Simulation summary

PBEsol run on defect chalcopyrite ZnAl2Se4, lattice parameters set to CdAl2Se4 values finished: Voigt–Reuss–Hill shear modulus = 22.35 GPa, isotropic Young's modulus in the Voigt–Reuss–Hill (VRH) scheme = 53.88 GPa, elastic stiffness c11 = 50.66 GPa, elastic stiffness c12 = 15.73 GPa, elastic stiffness c13 = 23.40 GPa
PBEsol run on TaNbSb2 (space group Imm2) (remark: doubtful) finished: Voigt–Reuss–Hill shear modulus = 52.88 GPa, isotropic Young's modulus in the Voigt–Reuss–Hill (VRH) scheme = 141.2 GPa, ν (Hill average) = 0.335, isotropic aggregate V_P = 4.531 km/s, speed of sound (shear waves, polycrystal) = 2.257 km/s, Debye temperature from elastic constants = 274.6 K
SevenNet-0 (machine-learned potential) run on TaW2MoC4 (space group Pmm2) finished: Voigt–Reuss–Hill shear modulus = 126.7 GPa, isotropic Young's modulus in the Voigt–Reuss–Hill (VRH) scheme = 339.5 GPa, ν (Hill average) = 0.340, isotropic aggregate V_P = 6.279 km/s, speed of sound (shear waves, polycrystal) = 3.094 km/s, Debye temperature from elastic constants = 467.0 K
LDA run on Al3BN2P2 (space group P-4m2) finished: Voigt–Reuss–Hill shear modulus = 100.3 GPa, isotropic Young's modulus in the Voigt–Reuss–Hill (VRH) scheme = 247.1 GPa, elastic stiffness c11 = 313.4 GPa, elastic stiffness c12 = 41.62 GPa, elastic stiffness c13 = 113.7 GPa
PBE+D3(BJ) run on InP (space group P63mc), lattice parameters set to InAs values finished: Voigt–Reuss–Hill shear modulus = 28.84 GPa, isotropic Young's modulus in the Voigt–Reuss–Hill (VRH) scheme = 68.21 GPa, elastic stiffness c11 = 78.05 GPa, elastic stiffness c12 = 19.42 GPa, elastic stiffness c13 = 9.68 GPa, elastic stiffness c33 = 88.52 GPa [experimental value: unstrained InP (F-43m): Young's modulus 86 GPa; unstrained InP (zincblende, F-43m): shear modulus 36.5 GPa (isotropic polycrystal average)]
PBEsol run on scheelite SrWO4 (space group I41/a) finished: Voigt–Reuss–Hill shear modulus = 31.96 GPa, isotropic Young's modulus in the Voigt–Reuss–Hill (VRH) scheme = 83.46 GPa, elastic stiffness c11 = 120.1 GPa, elastic stiffness c12 = 64.57 GPa, elastic stiffness c13 = 44.27 GPa
PET-OMat-S (machine-learned potential) run on ordered Sn0.5Ge0.25Si0.25N (space group Pmc21) finished: Voigt–Reuss–Hill shear modulus = 74.10 GPa, isotropic Young's modulus in the Voigt–Reuss–Hill (VRH) scheme = 181.5 GPa, ν (Hill average) = 0.225, isotropic aggregate V_P = 5.905 km/s, speed of sound (shear waves, polycrystal) = 3.518 km/s, Debye temperature from elastic constants = 485.0 K
PBEsol run on 2H-CuScO2 finished: Voigt–Reuss–Hill shear modulus = 46.22 GPa, isotropic Young's modulus in the Voigt–Reuss–Hill (VRH) scheme = 125.7 GPa, elastic stiffness c11 = 218.0 GPa, elastic stiffness c12 = 72.42 GPa, elastic stiffness c13 = 109.1 GPa
PBEsol run on Al3AsSb2 (space group I-4m2) finished: Voigt–Reuss–Hill shear modulus = 31.73 GPa, isotropic Young's modulus in the Voigt–Reuss–Hill (VRH) scheme = 80.68 GPa, elastic stiffness c11 = 107.3 GPa, elastic stiffness c12 = 25.41 GPa, elastic stiffness c13 = 44.23 GPa
PBEsol run on Ca3MgS4 (space group Pm-3m) finished: Voigt–Reuss–Hill shear modulus = 43.31 GPa, isotropic Young's modulus in the Voigt–Reuss–Hill (VRH) scheme = 106.2 GPa, largest normal-mode wavenumber at the simulation cell's Brillouin-zone center = 285.0 cm-1, alloy formation enthalpy from the Fm-3m parent compounds CaS and MgS = 48.30 meV atom⁻¹, ν (Hill average) = 0.226, isotropic aggregate V_P = 6.783 km/s
MACE-MPA-0 (machine-learned potential) run on LiAuGe (space group P63/mmc) finished: Voigt–Reuss–Hill shear modulus = 23.31 GPa, isotropic Young's modulus in the Voigt–Reuss–Hill (VRH) scheme = 63.22 GPa, ν (Hill average) = 0.356, isotropic aggregate V_P = 3.404 km/s, speed of sound (shear waves, polycrystal) = 1.609 km/s, Debye temperature from elastic constants = 209.6 K
PET-OMat-S (machine-learned potential) run on HfSiC2 (space group R3m) (remark: doubtful: the cell is unstable against strain in DFT) finished: Voigt–Reuss–Hill shear modulus = 53.00 GPa, isotropic Young's modulus in the Voigt–Reuss–Hill (VRH) scheme = 143.1 GPa, elastic stiffness c11 = 272.7 GPa, elastic stiffness c12 = 85.84 GPa, elastic stiffness c13 = 95.71 GPa, elastic stiffness c33 = 343.8 GPa
PET-OMAD-S (machine-learned potential) run on ordered YSc0.5Al0.5N2 (space group R-3m) finished: Voigt–Reuss–Hill shear modulus = 107.1 GPa, isotropic Young's modulus in the Voigt–Reuss–Hill (VRH) scheme = 269.2 GPa, elastic stiffness c11 = 323.9 GPa, elastic stiffness c12 = 122.3 GPa, elastic stiffness c13 = 96.50 GPa, elastic stiffness c33 = 379.9 GPa
MACE-MPA-0 (machine-learned potential) run on MnCoPdNi (space group Pmm2) finished: Voigt–Reuss–Hill shear modulus = 74.31 GPa, isotropic Young's modulus in the Voigt–Reuss–Hill (VRH) scheme = 193.5 GPa, ν (Hill average) = 0.302, isotropic aggregate V_P = 5.403 km/s, speed of sound (shear waves, polycrystal) = 2.878 km/s, Debye temperature from elastic constants = 408.1 K
PBEsol run on GaBP2 (space group R3m), applied [0001]–[1-100] shear of +3.6% finished: Voigt–Reuss–Hill shear modulus = 77.84 GPa, isotropic Young's modulus in the Voigt–Reuss–Hill (VRH) scheme = 189.2 GPa, energy difference ΔE with respect to the unstrained lattice = 4.521 meV atom⁻¹, shearing stress = 2.545 GPa, ν (Hill average) = 0.215, isotropic aggregate V_P = 7.524 km/s
PBEsol run on SrHgO2 (space group R-3m), -0.75% biaxial strain in the (0001) plane finished: Voigt–Reuss–Hill shear modulus = 14.73 GPa, isotropic Young's modulus in the Voigt–Reuss–Hill (VRH) scheme = 41.08 GPa, elastic stiffness c11 = 79.88 GPa, elastic stiffness c12 = 36.65 GPa, elastic stiffness c13 = 53.18 GPa
MACE-MPA-0 (machine-learned potential) run on ordered Cd0.8Hg0.2S (space group I-4) finished: Voigt–Reuss–Hill shear modulus = 14.57 GPa, isotropic Young's modulus in the Voigt–Reuss–Hill (VRH) scheme = 39.88 GPa, elastic stiffness c11 = 66.10 GPa, elastic stiffness c12 = 40.07 GPa, elastic stiffness c13 = 46.10 GPa, elastic stiffness c33 = 59.97 GPa
PET-OMAD-S (machine-learned potential) run on stishovite (SiO2) (space group P42/mnm) finished: Voigt–Reuss–Hill shear modulus = 203.4 GPa, isotropic Young's modulus in the Voigt–Reuss–Hill (VRH) scheme = 491.7 GPa, total-energy difference E − E_P3121 = 60.07 meV atom⁻¹, ν (Hill average) = 0.208, isotropic aggregate V_P = 11.43 km/s, speed of sound (shear waves, polycrystal) = 6.935 km/s [experimental value: shear modulus 220 GPa (stishovite (rutile structure), 298 K, isotropic average), Young's modulus 536.2 GPa (single crystal, Hill average of measured single-crystal constants), Poisson's ratio 0.204 (ultrasonic sound velocities), longitudinal speed of sound 11.92 km/s (stishovite, 300 K), transverse speed of sound 7.36 km/s (stishovite, 298 K, isotropic average from elastic moduli)]
EAM (force field) run on NiAg3 (space group P-6m2) finished: Voigt–Reuss–Hill shear modulus = 34.60 GPa, isotropic Young's modulus in the Voigt–Reuss–Hill (VRH) scheme = 93.92 GPa, elastic stiffness c11 = 166.7 GPa, elastic stiffness c12 = 97.07 GPa, elastic stiffness c13 = 72.76 GPa, elastic stiffness c33 = 169.2 GPa
PBEsol run on fluorite-type SrCl2 (space group Fm-3m), external pressure of 0.5 GPa finished: Voigt–Reuss–Hill shear modulus = 15.30 GPa, isotropic Young's modulus in the Voigt–Reuss–Hill (VRH) scheme = 40.78 GPa, elastic stiffness c11 = 75.92 GPa, elastic stiffness c12 = 22.88 GPa, elastic stiffness c44 = 10.41 GPa [experimental value: SrCl2 (Fm-3m) at ambient pressure: C11 70.2 GPa (195 K, ultrasonic pulse echo), C12 16.4 GPa (195 K, ultrasonic pulse echo), C44 9.72 GPa (195 K, ultrasonic pulse echo); SrCl2 (fluorite, Fm-3m) at ambient pressure: shear modulus 16.1 GPa]
PET-OMAD-S (machine-learned potential) run on AuAg (space group P4/mmm) finished: Voigt–Reuss–Hill shear modulus = 38.14 GPa, isotropic Young's modulus in the Voigt–Reuss–Hill (VRH) scheme = 104.5 GPa, ν (Hill average) = 0.371, isotropic aggregate V_P = 3.505 km/s, speed of sound (shear waves, polycrystal) = 1.589 km/s, Debye temperature from elastic constants = 208.4 K
PET-OMAD-S (machine-learned potential) run on ScNi2Ga (space group Fm-3m) finished: Voigt–Reuss–Hill shear modulus = 43.78 GPa, isotropic Young's modulus in the Voigt–Reuss–Hill (VRH) scheme = 118.8 GPa, elastic stiffness c11 = 170.7 GPa, elastic stiffness c12 = 122.0 GPa, elastic stiffness c44 = 64.82 GPa, ν (Hill average) = 0.357
PET-OMAD-S (machine-learned potential) run on In2SbP (space group P-4m2) finished: Voigt–Reuss–Hill shear modulus = 23.15 GPa, isotropic Young's modulus in the Voigt–Reuss–Hill (VRH) scheme = 60.34 GPa, largest normal-mode wavenumber at the simulation cell's Brillouin-zone center = 285.5 cm-1, alloy formation enthalpy from the F-43m parent compounds InP and InSb = 42.96 meV atom⁻¹, ν (Hill average) = 0.303, isotropic aggregate V_P = 3.916 km/s
PET-OMAD-S (machine-learned potential) run on rock-salt NaBr (space group Fm-3m) finished: Voigt–Reuss–Hill shear modulus = 12.31 GPa, isotropic Young's modulus in the Voigt–Reuss–Hill (VRH) scheme = 30.83 GPa, elastic stiffness c11 = 44.69 GPa, elastic stiffness c12 = 8.74 GPa, elastic stiffness c44 = 9.52 GPa, largest normal-mode wavenumber at the simulation cell's Brillouin-zone center = 149.8 cm-1 [experimental value: shear modulus 11 GPa (cubic, 293 K, polycrystalline average calculated from single-crystal elastic data), Young's modulus 29 GPa, C11 48 GPa (4.2 K), C12 10.01 GPa (300 K), C44 9.98 GPa (300 K)]